## Sc₆MnCo₅ intermetallic (Immm, no. 71)
r2SCAN results
plasma frequency: 4.19 eV
rms Fermi velocity: 5.38 ×10⁵ m/s
resistivity times mean free path: 16.0 ×10⁻¹⁶ Ω m²
lowest plasma frequency: 4.02 eV
highest plasma frequency: 4.41 eV
resistivity times mean free path along best axis: 14.4 ×10⁻¹⁶ Ω m²

## CaAl2S4 (P-42m)
PBEsol results
formation energy: -1.31 eV per atom

## CuAu6In (P4/mmm)
r2SCAN results
mean Bader basin volume (Cu): 11.7 Å³
mean Bader basin volume (Au): 18.6 Å³
mean Bader basin volume (In): 15.2 Å³

## Pa₂N₃Cl (C2/m, no. 12), at T = 600 K
r2SCAN+rVV10 results
median speed (heat carriers along the best direction): 2.1 km/s
median lifetime (heat carriers along the best direction): 3.6 ps

## barium vanadium oxide Ba₅V₅O₁₄ (C2/m, no. 12)
r2SCAN+U results
remark: has imaginary modes
most imaginary phonon frequency: -44 cm-1
highest phonon frequency: 921 cm-1
highest longitudinal phonon frequency at gamma: 912 cm-1

## CoTi2Ge2 (P4/mbm), (100) surface, 9.1 Å film
HSE06 results
theoretical band gap: 0.00 eV

## ZrCu₂TeSe₂ (C2/m, no. 12)
HSE06 with spin–orbit coupling results
undoped Seebeck coefficient (best conducting, 300 K): 452 μV/K
undoped Seebeck coefficient (best conducting, 600 K): 237 μV/K
undoped Seebeck coefficient (best conducting, 900 K): 152 μV/K
undoped Seebeck coefficient (second, 300 K): 701 μV/K
undoped Seebeck coefficient (second, 600 K): 406 μV/K
undoped Seebeck coefficient (second, 900 K): 317 μV/K

## Ca₂Ir₂Zn₃ intermetallic (C2/m, no. 12), Ir-193 Moessbauer spectrometry
r2SCAN results
isomer shift against Ir metal (Ir): 0.73 mm/s

## europium palladium aluminum silicide EuPdAl₄Si₂ (P4/mmm, no. 123)
r2SCAN results
interband ε2 (3 eV): 19
interband ε2 (5 eV): 8.5

## InGeSe3 (P-31m)
r2SCAN results
magnetic moment: 0.00 μB per atom

## potassium tin bromide K₂Sn₃Br₈ (C2/m, no. 12)
r2SCAN+rVV10 results
field gradient Vzz (K): -0.82 ×10²¹ V/m²
field gradient's asymmetry (K): 0.04
quadrupole coupling size (K): 1.19 MHz
highest NQR line (K): 0.595 MHz

## VRuCoNi intermetallic (Pmmm, no. 47)
LDA results
magnetic moment: 0.09 μB per atom

## lanthanum platinum silicide LaPt₂Si₂ (P4/nmm, no. 129)
r2SCAN results
resistivity times mean free path along worst axis: 42.1 ×10⁻¹⁶ Ω m²

## rock-salt magnesium oxide, V_{O}-Ti_{Mg} complex
HSE06 results
net spin moment (charge +3): 1 μB
net spin moment (charge +1): 1 μB
net spin moment (charge 0): 2 μB
net spin moment (charge -1): 3 μB

## NpOs2Si2 (I4/mmm)
r2SCAN results
field gradient Vzz (Si): 1.76 ×10²¹ V/m²
field gradient's asymmetry (Si): 0.02

## β′-arsenic telluride, mobile holes (h⁺)
HSE06 results
Seebeck coefficient at 600 K (doping 1e+18 per cm³): 566 μV/K
Seebeck coefficient at 600 K (doping 1e+19 per cm³): 420 μV/K
Seebeck coefficient at 600 K (doping 1e+20 per cm³): 233 μV/K
Seebeck coefficient at 600 K (doping 1e+21 per cm³): 95 μV/K

## Sc₅CuIn₃ intermetallic (P6₃/mcm, no. 193)
r2SCAN results
permittivity at 633 nm (ε1): -5.0
permittivity at 633 nm (ε2): 11

## ZnCdGe₂P₄ (I-4, no. 82), gap: G0W0, wavelength: 589, thickness: 500
G₀W₀@r2SCAN results
theoretical band gap by G0W0 to which the spectrum is moved: 1.90 eV

## GdBi2O4Br (P4/mmm), at 600 K
r2SCAN results
cubic forces at classical thermal displacements percent of harmonic: 22
four phonon percent of heat carrying phonons scattering: 17
tunnelling percent of conductivity: 10

## 3R-CuLaO₂, (11-20)-plane biaxial strain: +3%
PBEsol results
volume: 18.3 Å³ per atom
experiment: unstrained CuLaO2 (R-3m): volume 18.10 Å³/atom (diffraction)

## Fe3Co2Ni (P4mm)
PET-OMat-S (machine-learned potential) results
elastic constant C11: 265.5 GPa
elastic constant C12: 62.07 GPa
elastic constant C13: 117.1 GPa
elastic constant C33: 217.7 GPa
elastic constant C44: 64.77 GPa

## Mg₅Te₄S (I-4m2, no. 119)
r2SCAN+rVV10 results
isochoric specific heat at 298 K: 0.349 J/(g K)

## gadolinium molybdenum oxide Gd₂Mo₄O₁₅ (P-1, no. 2)
r2SCAN shifted to the HSE06 gap results
refractive index at 589 nm (at 59° from b): 2.09
refractive index at 589 nm (at 25° from c): 2.13
refractive index at 589 nm (at 26° from a): 2.15

## strontium platinum hydride Sr₂PtH₆ (Cmce, no. 64), (110) slab, 7.7-Å-thick slab
N12-SX results
surface ionization energy: 4.31 eV